Simulation summary

As measured, MnFeAl2 (alloy, Pm-3m) has a saturation moment per atom of 0.4725 μB (5 K, vibrating sample magnetometry).
Task: estimate the r²SCAN result for MnFeAl2 in Pmm2.
Answer: net spin moment 0.0 μ_B/atom

Task: estimate the r²SCAN+rVV10 result for Bi2MgO4 in P21/c, No. 14.
Answer: net spin moment 0.0 μ_B/atom

Task: estimate the r²SCAN result for AmNa2O3 in C2/c, No. 15.
Answer: net spin moment 0.8 μ_B/atom

Q: What does r²SCAN+U give for Ca2Mo3O8 in P63mc, No. 186?
A: The net spin moment is 0.0 μ_B/atom.

Task: estimate the HSE result for MnCo3Ga4 in P4/mmm (+2% uniaxial strain along [001]).
Answer: net spin moment 0.9 μ_B/atom

Q: What does r²SCAN+rVV10 give for AlHf4Se8 in F-43m, No. 216?
A: The net spin moment is 0.0 μ_B/atom.

Q: What does HSE06+D3 give for Sn11WS24 in R-3?
A: The net spin moment is 0.0 μ_B/atom.

Q: What does r²SCAN give for MnNi6Ga in P4/mmm?
A: The net spin moment is 0.8 μ_B/atom.

Q: What does r²SCAN+rVV10 give for Cu5Sn4Sb2 in P-3m1?
A: The net spin moment is 0.0 μ_B/atom.

Task: estimate the TM result for ScMnPt2 in P4/mmm (-2.4% biaxial strain in the (001) plane).
Answer: net spin moment 1.0 μ_B/atom

Q: What does r²SCAN+U give for Br2Ni5O12Se4 in P-1, No. 2?
A: The net spin moment is 0.0 μ_B/atom.

Q: What does r²SCAN give for Al7Ce6Pd16 in I4mm, No. 107?
A: The net spin moment is 0.1 μ_B/atom.

Task: estimate the r²SCAN result for Fe2Mn3Ni2RuZr4 in Amm2, No. 38.
Answer: net spin moment 1.1 μ_B/atom

Q: What does GGA-PBEsol give for Fe4Mn in C2/m, No. 12 ((001) biaxial strain, ε = +2.4%)?
A: The net spin moment is 1.9 μ_B/atom.

Q: What does r²SCAN give for SiB2O5 in C2221?
A: The net spin moment is 0.0 μ_B/atom.

Q: What does HSEsol give for HfGe2O6 in Pbcn?
A: The net spin moment is 0.0 μ_B/atom.

Q: What does GGA-PBEsol give for Ba2GdSbO6 in Fm-3m?
A: The net spin moment is 0.7 μ_B/atom.

Q: What does r²SCAN+rVV10 give for LiNbSSe in R3m, No. 160?
A: The net spin moment is 0.0 μ_B/atom.

Q: What does r²SCAN give for Hf5MnRh4 in P4/mmm, No. 123?
A: The net spin moment is 0.0 μ_B/atom.

Q: What does r²SCAN+rVV10 give for Cl6HgIn2Np in R3, No. 146?
A: The net spin moment is 0.3 μ_B/atom.

Q: What does rMGGAC give for CoH2O2 in P-3m1, No. 164?
A: The net spin moment is 0.6 μ_B/atom.

Task: estimate the r²SCAN+rVV10 result for F4Nb in I4/mmm, No. 139.
Answer: net spin moment 0.0 μ_B/atom

Q: What does r²SCAN give for FeNi5Pt2 in I4/mmm, No. 139?
A: The net spin moment is 0.9 μ_B/atom.

Task: estimate the r²SCAN result for MnRh2Ir5 in I4/mmm.
Answer: net spin moment 0.2 μ_B/atom